Simulation summary

## Si3P4 (space group P31c)
PBEsol results
lowest optical phonon at the zone centre (negative if imaginary): 77.51 cm⁻¹

## tetragonal AlHf2N4Nb (space group I-4m2, No. 119)
SevenNet-l3i5 (machine-learned potential) results
lowest optical phonon at the zone centre (negative if imaginary): 67.62 cm⁻¹

## trigonal HfSe4Zr (space group P-3m1, No. 164)
PBE+D3(BJ) results
lowest optical phonon at the zone centre (negative if imaginary): 26.67 cm⁻¹

## rhombohedral Ba2IP (space group R-3m, No. 166)
PET-OMat-S+D3(BJ) (machine-learned potential) results
lowest optical phonon at the zone centre (negative if imaginary): 57.25 cm⁻¹

## tetragonal O6SbSn2Ta (space group I4/m, No. 87)
SevenNet-0 (machine-learned potential) results
lowest optical phonon at the zone centre (negative if imaginary): -199.7 cm⁻¹

## hcp Ir (space group P63/mmc), at 10 GPa
MEAM (force field) results
lowest optical phonon at the zone centre (negative if imaginary): 149.1 cm⁻¹

## hexagonal Be (space group P6_3/mmc, No. 194)
PBEsol results
lowest optical phonon at the zone centre (negative if imaginary): 469.0 cm⁻¹
resistivity from phonons at 300 K (along c): 4.270 μΩ cm
electron-phonon coupling constant λ: 0.164
measured: resistivity = 3.67 μΩ cm (single crystal, along c, 273 K, 99.99 wt% pure), electron–phonon coupling constant = 0.23 (by McMillan's formula)

## hexagonal Mo3N4Zr (space group P-6m2, No. 187)
PBEsol results
lowest optical phonon at the zone centre (negative if imaginary): 94.46 cm⁻¹
resistivity from phonons at 300 K (in the basal plane): 34.68 μΩ cm
resistivity from phonons at 300 K (along c): 520.4 μΩ cm
electron-phonon coupling constant λ: 0.902
electrons' mean free path at 300 K: 3.239 nm

## zinc blende AlAs (space group F-43m, No. 216), +1.6% uniaxial strain along [001]
PET-OMAD-S (machine-learned potential) results
lowest optical phonon at the zone centre (negative if imaginary): 346.8 cm⁻¹
mean lattice thermal conductivity at 300 K: 63.71 W/(m K)
lattice thermal conductivity across the c axis at 300 K: 62.39 W/(m K)
lattice thermal conductivity along the c axis at 300 K: 66.34 W/(m K)
mean lattice thermal conductivity at 300 K with a single isotope of each element: 63.71 W/(m K)
measured: unstrained AlAs (F-43m): thermal conductivity = 0.91 W/(cm K), or 91 W/(m K), thermal conductivity = 84 W/(m K) (bulk, approximate value)

## tetragonal GeRu2Ti (space group P4/mmm, No. 123)
r2SCAN results
lowest optical phonon at the zone centre (negative if imaginary): 120.4 cm⁻¹
resistivity from phonons at 300 K (in the basal plane): 20.21 μΩ cm
resistivity from phonons at 300 K (along c): 73.73 μΩ cm
electron-phonon coupling constant λ: 0.282
electrons' mean free path at 300 K: 12.27 nm

## w-InN, +1% biaxial strain in the (11-20) plane
GFN1-xTB (tight binding) results
lowest optical phonon at the zone centre (negative if imaginary): 68.55 cm⁻¹

## K2NiF4-type Ba2O4Sn
PBEsol results
lowest optical phonon at the zone centre (negative if imaginary): 86.31 cm⁻¹
mean lattice thermal conductivity at 300 K: 4.357 W/(m K)
lattice thermal conductivity across the c axis at 300 K: 4.651 W/(m K)
lattice thermal conductivity along the c axis at 300 K: 3.768 W/(m K)
mean lattice thermal conductivity at 300 K with a single isotope of each element: 4.374 W/(m K)

## fluorite-type H2La, +0.5% biaxial strain in the (001) plane
r2SCAN results
lowest optical phonon at the zone centre (negative if imaginary): 803.3 cm⁻¹
resistivity from phonons at 300 K (in the basal plane): 22.11 μΩ cm
resistivity from phonons at 300 K (along c): 21.46 μΩ cm
electron-phonon coupling constant λ: 0.260
electrons' mean free path at 300 K: 8.059 nm
measured: unstrained H2La (Fm-3m): resistivity = 30 μΩ cm (295 K)

## D022 Al3Ti, at 3 GPa
rVV10 results
lowest optical phonon at the zone centre (negative if imaginary): 206.1 cm⁻¹

## Cs2PbCl6 (space group Fm-3m), -2.4% biaxial strain in the (001) plane
PBEsol results
lowest optical phonon at the zone centre (negative if imaginary): 38.85 cm⁻¹

## hexagonal C2NbTa (space group P-6m2, No. 187)
r2SCAN results
lowest optical phonon at the zone centre (negative if imaginary): 103.3 cm⁻¹